First-principles data

According to PBEsol, rhombohedral V₂CAl (R3̄m, rhombohedral) has an intrinsic resistivity at 300 K of 31.9 uOhm cm. Measurements on V2CAl (P63/mmc) find a resistivity of 25 μΩ cm (300 K).
At the r2SCAN level, orthorhombic AlOF (Pnma, orthorhombic) shows a conduction-band Fröhlich electron–phonon coupling constant of 2.31, a stabilisation energy of the electron polaron of 201 meV, an electron-polaron mass m_pol of 0.73 m_0, a Fröhlich α (holes) of 6.57 and an average energy of the polar longitudinal-optic modes of 84 meV.
At the r2SCAN level, cubic Rb₂PbPdF₆ (Fm3̄m, cubic) shows a magnitude of the spin contribution to the palladium magnetic moment in the presence of SOC of 1.36 μB.
At the r²SCAN with HSE06 band edges level, the point defect Baᵢ in monoclinic BaHf(PO₄)₂ (C2/m, monoclinic) (at the chemical potential limit most favorable to the defect) (remark: further charges may be stable) shows an E_f(q = +2, EF = E_VBM) of -5.58 eV.
At the r²SCAN+rVV10 level, the cubic MgCd₇Te₈ (110) surface (F4̄3m, cubic) (a half-occupied layer of Cd₄Te₄ termination above MgCd₃Te₄) shows an outward relaxation of surface Te atoms relative to the slab center of 0.19 Å and an outward relaxation of surface Cd atoms relative to the slab center of -0.66 Å.
According to r2SCAN, monoclinic Sc₆BS₅ (C2/m, monoclinic) has an elastic stiffness constant C44 of 82.2 GPa, an elastic stiffness constant C55 of 83.5 GPa, an elastic stiffness constant C66 of 71.7 GPa, an elastic stiffness constant C15 of -14.8 GPa, an elastic stiffness constant C25 of 15.6 GPa and an elastic stiffness constant C35 of 0.4 GPa.
According to LDA, MgH2 (Pnma) has a calculated Eg^dir of 3.169 eV.
At the r2SCAN level, the tetragonal Hf₁₀MnSb₅ (110) surface (I422, tetragonal) shows an E_surf of 1.50 J/m².
At the r²SCAN+DMFT at 600 K with a fixed double counting level, hexagonal VMo₃Se₈ (P6̄m2, hexagonal) shows a relative DMFT spectral weight of the magnetic ions at the poorer gap edge (taken as 0 for no gap or a gap set by a wide band) of 0.00 %.
According to PBE, CoSb3 (Im-3) has a c33 of 182 GPa, a c44 of 49.7 GPa and a c66 of 49.7 GPa.
According to r2SCAN, cubic Mg₃NSb (Pm3̄m, cubic) (at a pressure of 2 GPa) has a minimum optical phonon frequency ω_min at the Γ point (imaginary modes negative) of 163.4 1/cm, an average κL at 300 K of 10.15 W/(m K) and a directionally averaged lattice thermal conductivity at 300 K without isotope scattering of 10.47 W/(m K).
At the r²SCAN+rVV10 level, monoclinic Sc₅Se₅S₃ (P2₁, monoclinic) shows a formation energy from the elements of -1.89 eV atom⁻¹.
According to r²SCAN+DMFT at 600 K with no U on the anions, rhombohedral Sc₃CrO₆ (R3̄, rhombohedral) has an E(α = 5 μm⁻¹) in DMFT (insulator) of 4.2 eV, an α_sol (200 nm film, DMFT) of 3.4 %, an optical absorption coefficient α at λ = 633 nm (DMFT) of 0.0 per μm, a reflectance at a wavelength of 633 nm from dynamical mean-field theory of 14 % and a paramagnetic band gap in the DMFT optical calculation of 2.6 eV.
At the HSE06 level, orthorhombic KCuHfS₃ (Cmcm, orthorhombic) (elements: metals) shows a minimum swap energy ΔE_swap over pairs of unlike atoms of 2.11 eV.
According to r²SCAN+rVV10, tetragonal AgInSnSe₄ (I4̄, tetragonal) has an average on-site IFC (Ag) of 48 N/m, an average on-site IFC (In) of 134 N/m, an average on-site IFC (Sn) of 193 N/m and an average on-site IFC (Se) of 114 N/m.
At the PBEsol level, tetragonal SrNi₂Si₂N (I4/mmm, tetragonal) shows a bulk modulus K of 136 GPa.
At the r²SCAN+SOC level, free carriers (electrons) in rhombohedral Rb₂Pb(SeO₄)₂ (R3̄m, rhombohedral) shows a Seebeck coefficient at 300 K and a carrier concentration of 1e+18 cm⁻³ of -502 μV K⁻¹, a Seebeck coefficient at 300 K and a carrier concentration of 1e+19 cm⁻³ of -306 μV K⁻¹, a Seebeck coefficient at 300 K and a carrier concentration of 1e+20 cm⁻³ of -132 μV K⁻¹ and a Seebeck coefficient at 300 K and a carrier concentration of 1e+21 cm⁻³ of -39 μV K⁻¹.
At the r²SCAN+rVV10 level, the CdTe (110) surface shows a VBM depth below vacuum of 5.52 eV. In the lab, it shows a surface ionisation energy of 5.8 eV ((110) face).
According to PBEsol, cubic MgPo (F4̄3m, cubic) has a formation energy from the elements of -0.55 eV atom⁻¹.
At the r2SCAN level, the (101) surface of InSbS4 (Imma) (ending in half a plane of Sb over 3 S) shows an E_surf of 0.17 J/m².
At the r²SCAN+rVV10 level, Tb7MnBr12 (R-3) shows an average on-site IFC (Tb) of 123 N/m, an average on-site IFC (Mn) of 139 N/m and an average on-site IFC (Br) of 57 N/m.
According to r2SCAN, trigonal PuZn₂P₂ (P3̄m1, trigonal) has an intraband plasma frequency of 1.11 eV, an RMS Fermi velocity of 2.24 ×10⁵ m/s, an interconnect figure of merit ρλ of 97.9 ×10⁻¹⁶ Ω m², a ħω_p,min of 0.82 eV, a highest plasma frequency ωp in any direction of 1.23 eV and a resistivity × MFP along the best axis of 81.3 ×10⁻¹⁶ Ω m².
According to r²SCAN+rVV10, orthorhombic Ba₃Bi₂O (Cmcm, orthorhombic) has a principal component of the electric field gradient at the oxygen site of -0.90 ×10²¹ V/m², an oxygen electric field gradient (EFG) asymmetry parameter of 0.83, a magnitude of CQ(O) of 0.558 MHz and a position of the highest-frequency peak in the oxygen NQR spectrum of 0.152 MHz.
According to r2SCAN, a (001) slab of shimazakiite-4O (Ca₂B₂O₅) (O termination above Ca, from the bulk band edges) has a VBM depth below vacuum of 6.29 eV.